lanthanum dioxymonocyanamide (La₂O₂(CN₂)) (P3̄m1)
functional: r²SCAN
isochoric heat capacity (50 K): 24.5 J/(mol K)
isochoric heat capacity (100 K): 66.5 J/(mol K)
isochoric heat capacity (200 K): 112.0 J/(mol K)
isochoric heat capacity (298 K): 132.3 J/(mol K)
isochoric heat capacity (600 K): 155.4 J/(mol K)
isochoric heat capacity (1000 K): 165.2 J/(mol K)

Ca₄InSn₃ (Pmm2)
functional: r²SCAN
energy above hull: 0.0 meV/atom
cohesive energy: 3.29 eV/atom
states at Fermi level: 0.23 per eV per atom
unenhanced Sommerfeld coefficient: 4.24 mJ/(mol K²)
density: 4.29 g/cm³
formation energy with spin-orbit coupling: -0.728 eV/atom

RuRhPt2Al4 (P4mm)
functional: PBEsol+DMFT
electronic heat capacity coefficient γ: 6.576 mJ/(mol K²)

Sr₃Pd₃Al₂ (Pnma)
functional: r²SCAN
energy above hull: 8 meV/atom
cohesive energy: 3.79 eV/atom
states at Fermi level: 0.38 per eV per atom
unenhanced Sommerfeld coefficient: 7.20 mJ/(mol K²)
density: 5.26 g/cm³

NbMoIr₂ (P4/mmm)
functional: r²SCAN
energy above hull: 28 meV/atom
cohesive energy: 7.04 eV/atom
states at Fermi level: 0.73 per eV per atom
unenhanced Sommerfeld coefficient: 6.88 mJ/(mol K²)
density: 15.59 g/cm³
formation energy with spin-orbit coupling: -0.462 eV/atom

La3Lu5Pd4 (P4/mmm), element: La, at: X
functional: a learned potential, harmonic, on a structure that the potential relaxed and DFT didn't
ratio of the lowest phonon gap's upper edge to its lower (1 if there is no gap) by a learned potential: 1
zero-point energy by a learned potential: 15.2 meV per atom
vibrational entropy at 298 K by a learned potential: 598 J/(mol K)
lowest phonon at X (negative if imaginary) by a learned potential: 31 cm⁻¹
mean frequency of La's vibrations by a learned potential: 63 cm⁻¹

Co₂ZnGe (Cmmm)
functional: PBEsol+DMFT
electronic heat capacity coefficient γ: 7.936 mJ/(mol K²)

BaCaMgAsP (Cmc2₁)
functional: r2SCAN+rVV10
vibrational entropy (50 K): 18.5 J/(mol K)
vibrational entropy (100 K): 57.5 J/(mol K)
vibrational entropy (200 K): 123.0 J/(mol K)
vibrational entropy (298 K): 168.0 J/(mol K)
vibrational entropy (600 K): 252.5 J/(mol K)
vibrational entropy (1000 K): 315.5 J/(mol K)

CuRhO₂ (P6₃/mmc)
functional: r²SCAN
isochoric heat capacity (50 K): 14.0 J/(mol K)
isochoric heat capacity (100 K): 31.2 J/(mol K)
isochoric heat capacity (200 K): 58.0 J/(mol K)
isochoric heat capacity (298 K): 74.4 J/(mol K)
isochoric heat capacity (600 K): 92.0 J/(mol K)
isochoric heat capacity (1000 K): 96.8 J/(mol K)

Sc₃PbC (Pm3̄m)
functional: r²SCAN
vibrational entropy (50 K): 12.0 J/(mol K)
vibrational entropy (100 K): 41.5 J/(mol K)
vibrational entropy (200 K): 95.5 J/(mol K)
vibrational entropy (298 K): 136.5 J/(mol K)
vibrational entropy (600 K): 217.0 J/(mol K)
vibrational entropy (1000 K): 279.5 J/(mol K)

VW₈ (I4/mmm), shear strain of +5.4% between the [100] and [001] directions
functional: PBEsol+DMFT
electronic heat capacity coefficient γ: 8.874 mJ/(mol K²)

RbTl₂Cu₂Br₇ (R32)
functional: r2SCAN+rVV10
energy above hull: 131 meV/atom
cohesive energy: 2.75 eV/atom
states at Fermi level: 0.46 per eV per atom
unenhanced Sommerfeld coefficient: 13.0 mJ/(mol K²)
density: 4.73 g/cm³
formation energy with spin-orbit coupling: -0.711 eV/atom

Sc₄Hf₃NbN₈ (R3̄m)
functional: r²SCAN
energy above hull: 38 meV/atom
cohesive energy: 7.01 eV/atom
states at Fermi level: 0.26 per eV per atom
unenhanced Sommerfeld coefficient: 9.6 mJ/(mol K²)
density: 8.43 g/cm³
formation energy with spin-orbit coupling: -2.012 eV/atom

MgIrTaO₆ (P4₂nm)
functional: r²SCAN
vibrational entropy (50 K): 9.0 J/(mol K)
vibrational entropy (100 K): 36.0 J/(mol K)
vibrational entropy (200 K): 99.9 J/(mol K)
vibrational entropy (298 K): 158.4 J/(mol K)
vibrational entropy (600 K): 290.7 J/(mol K)
vibrational entropy (1000 K): 399.6 J/(mol K)

amorphous silver-germanium-antimony-tellurium (13 at.% Ag, 19 at.% Ge, 38 at.% Sb and 30 at.% Te)
functional: r2SCAN+rVV10
remark: a learned potential made the glass
vibrational entropy at 300 K: 5.74 k_B per atom
zero-point energy: 19.1 meV/atom

PdPtAg₂ (R3m)
functional: r²SCAN
energy above hull: 7 meV/atom
cohesive energy: 3.95 eV/atom
states at Fermi level: 0.42 per eV per atom
unenhanced Sommerfeld coefficient: 4.00 mJ/(mol K²)
density: 13.43 g/cm³
formation energy with spin-orbit coupling: -0.064 eV/atom

AgInSn (P1)
functional: r²SCAN
energy above hull: 96 meV/atom
cohesive energy: 2.79 eV/atom
states at Fermi level: 0.33 per eV per atom
unenhanced Sommerfeld coefficient: 2.31 mJ/(mol K²)
density: 7.85 g/cm³
formation energy with spin-orbit coupling: 0.056 eV/atom

V₅Rh₆Zn (Immm)
functional: r²SCAN
energy above hull: 22 meV/atom
cohesive energy: 5.23 eV/atom
states at Fermi level: 0.53 per eV per atom
unenhanced Sommerfeld coefficient: 15.0 mJ/(mol K²)
density: 9.63 g/cm³

ZrAuNi4 (F-43m)
functional: PBEsol+DMFT
electronic heat capacity coefficient γ: 14.010 mJ/(mol K²)

Ag₂Te₂S (C2/m)
functional: r2SCAN+rVV10
isochoric heat capacity (50 K): 67.0 J/(mol K)
isochoric heat capacity (100 K): 97.5 J/(mol K)
isochoric heat capacity (200 K): 115.5 J/(mol K)
isochoric heat capacity (298 K): 120.5 J/(mol K)
isochoric heat capacity (600 K): 123.5 J/(mol K)
isochoric heat capacity (1000 K): 124.5 J/(mol K)

C11b molybdenum digermanide (MoGe2)
functional: r²SCAN
heat capacity at constant pressure at 300 K: 71.4 J/(mol K)
specific heat at 300 K: 0.295 J/(g K)
electrons part of heat capacity: 0.3 J/(mol K)

TaSb2 (I4/mcm)
functional: r²SCAN
energy above hull: 115 meV/atom
cohesive energy: 4.41 eV/atom
states at Fermi level: 0.59 per eV per atom
unenhanced Sommerfeld coefficient: 4.17 mJ/(mol K²)
density: 10.65 g/cm³
formation energy with spin-orbit coupling: -0.062 eV/atom
measured: TaSb2 (C2/m): Sommerfeld coefficient = 1.2 mJ/(mol K²) (below 10 K, from the heat capacity, on a single crystal)

TiBe (Pm3̄m)
functional: a learned potential, harmonic, at constant volume, without any electrons' part, on a structure that the potential relaxed and DFT didn't
harmonic heat capacity at 298 K by a learned potential: 39.2 J/(mol K)

TiMoCu₂ (Imm2)
functional: PBEsol+DMFT
electronic heat capacity coefficient γ: 14.972 mJ/(mol K²)